First-principles data

r2SCAN run on BaAlV₂O₈ in P3̄m1 finished: density of electronic states at εF = 0.41 per eV per atom
r2SCAN run on BaCu₂Ga in Pmmn finished: shortest Cu–Ga bond length = 2.49 Å, shortest Ba–Cu bond length = 3.16 Å
r2SCAN run on TiPd₂Al₃ in P4/mmm finished: real part of the dielectric function at 633 nm = -5.3, imaginary permittivity ε″ at 633 nm = 16
r2SCAN run on Ca₂RhCu₃ in R3̄m finished: bulk elastic modulus = 90 GPa
HSE06 run on Sr₂InAlS₅ in Cmc2₁ finished: calculated VBM–CBM gap = 3.02 eV
r2SCAN run on La3AuSiS7 in P63 finished: calculated Eg^dir = 1.99 eV, calculated band gap including spin-orbit coupling = 1.87 eV
r2SCAN run on Mg₂NiRhSb₂ in Ibam finished: R at λ = 450 nm = 35 %, R at λ = 550 nm = 32 %, R at λ = 633 nm = 31 %, R at λ = 650 nm = 31 %
HSE06 run on In₆WO₁₂ (112̄0) in R3̄, terminated by In over O, O, In and O, from the bulk band edges finished: E_vac − E_VBM = 6.80 eV
r2SCAN run on Rb₂Ni₃S₄ in Fmmm finished: mean Rb on-site force constant = 28 N/m, mean Ni on-site force constant = 186 N/m, mean S on-site force constant = 145 N/m
r²SCAN+rVV10 run on CeAu₂Cl₆ in C2/c finished: current spin polarization = -24 %
r2SCAN run on rock-salt ScN in Fm-3m finished: shortest Sc–N bond length = 2.25 Å
r2SCAN run on InSe in I4/mmm (remark: has imaginary modes; without LO-TO splitting) finished: highest optical phonon frequency at Γ = 216 cm-1 [observed: InSe (gamma (layered), R3m): highest zone-centre phonon = 227 cm⁻¹ (Raman)]